Simulation summary

## C3Nb2V2 in C2/m, No. 12, Cr_V center, doped with 25% chromium
r2SCAN results
density of electronic states g(E) within roughly 0.4 eV on either side of the Fermi level: 0.473 states/eV per atom

## Cr3Re2W6 in C2/m, No. 12
HISS results
density of electronic states g(E) within roughly 0.4 eV on either side of the Fermi level: 0.474 states/eV per atom

## GeTi2 in I4/mcm, No. 140, In_Ge center, 1/8 substitution
TM results
density of electronic states g(E) within roughly 0.4 eV on either side of the Fermi level: 0.726 states/eV per atom

## Sn3Se4 in P21/c
LDA results
density of electronic states g(E) within roughly 0.4 eV on either side of the Fermi level: 0.368 states/eV per atom

## Fe3Pt in Pm-3n, No. 223, Al_Fe center, 1/24 substitution
r2SCAN results
density of electronic states g(E) within roughly 0.4 eV on either side of the Fermi level: 0.506 states/eV per atom
spin polarization near EF: -44.26 %
M_tot per cell: 69.96 Bohr magnetons
maximum spin magnetic moment on a single atom: 3.071 Bohr magnetons

## AlGaOSc6 in P42/mmc, No. 131
PBEsol results
density of electronic states g(E) within roughly 0.4 eV on either side of the Fermi level: 0.957 states/eV per atom
Hill shear modulus: 51.48 GPa
VRH Young's modulus: 128.6 GPa
maximum zone-centre vibrational frequency of the computational cell: 466.0 cm⁻¹
configurational energy (F-43m ordering taken as zero): 0.025 meV/atom
Poisson's ratio (Hill): 0.249

## Be6Nb8V in P1, No. 1, dopants on nearby sites
HSE06 results
density of electronic states g(E) within roughly 0.4 eV on either side of the Fermi level: 0.767 states/eV per atom

## TaCo2 in Fd-3m
HSE06 results
density of electronic states g(E) within roughly 0.4 eV on either side of the Fermi level: 0.800 states/eV per atom
spin polarization near EF: 12.20 %
maximum spin magnetic moment on a single atom: 1.512 Bohr magnetons

## Cu3Pd8 in C2/m, No. 12, Co_Cu center (next to 1 Cu and 11 Pd), 1/9 substitution
r2SCAN results
density of electronic states g(E) within roughly 0.4 eV on either side of the Fermi level: 1.046 states/eV per atom
spin polarization near EF: -20.47 %
M_tot per cell: 7.074 Bohr magnetons
maximum spin magnetic moment on a single atom: 2.314 Bohr magnetons

## N6Nb5Zr in P-6m2, No. 187, V_Nb⁰ center (site 3 of 3), 48 atoms/cell
r2SCAN+SOC results
density of electronic states g(E) within roughly 0.4 eV on either side of the Fermi level: 0.278 states/eV per atom

## Ga2Pd4ScZn in Immm, No. 71
r2SCAN-L results
density of electronic states g(E) within roughly 0.4 eV on either side of the Fermi level: 0.375 states/eV per atom

## D03 Fe3Ga
WC results
density of electronic states g(E) within roughly 0.4 eV on either side of the Fermi level: 1.007 states/eV per atom
spin polarization near EF: -36.26 %
maximum spin magnetic moment on a single atom: 2.436 Bohr magnetons
observed: ordered moment = 2.5 μB (for Fe)

## Ni5Pd in P-3m1, No. 164, Pt_Ni center (site 3 of 3), doped with 20% platinum
r2SCAN results
density of electronic states g(E) within roughly 0.4 eV on either side of the Fermi level: 1.028 states/eV per atom
spin polarization near EF: -65.46 %
M_tot per cell: 3.551 Bohr magnetons
maximum spin magnetic moment on a single atom: 0.896 Bohr magnetons

## IrMg4PtSi2 in P-6m2, No. 187
vdW-DF3-opt1 results
density of electronic states g(E) within roughly 0.4 eV on either side of the Fermi level: 0.186 states/eV per atom

## Ba3ScAl2O9 in P-3m1
r2SCAN results
density of electronic states g(E) within roughly 0.4 eV on either side of the Fermi level: 0.842 states/eV per atom

## AuIn in P63/mmc
MS0 results
density of electronic states g(E) within roughly 0.4 eV on either side of the Fermi level: 0.422 states/eV per atom